Task: give the experimental result for CeNi2 (C15, Fd-3m, Z = 8).
Answer: volume of the conventional unit cell 374.5 Å³, or 15.60 Å³ per atom

Task: give the experimental result for Cs2LiIrC6N6 (Fm-3m, Z = 4, diffraction).
Answer: volume of the conventional unit cell 1232 Å³, or 19.25 Å³ per atom

Q: What volume of the conventional unit cell has been measured for MoCl5 (C2/m, 72 atoms per cell, diffraction)?
A: 1865 Å³, or 25.90 Å³ per atom.

Task: give the experimental result for TaCrP (Pnma, 12 atoms per cell, 295 K, X-ray diffraction).
Answer: volume of the conventional unit cell 160.5 Å³, or 13.37 Å³ per atom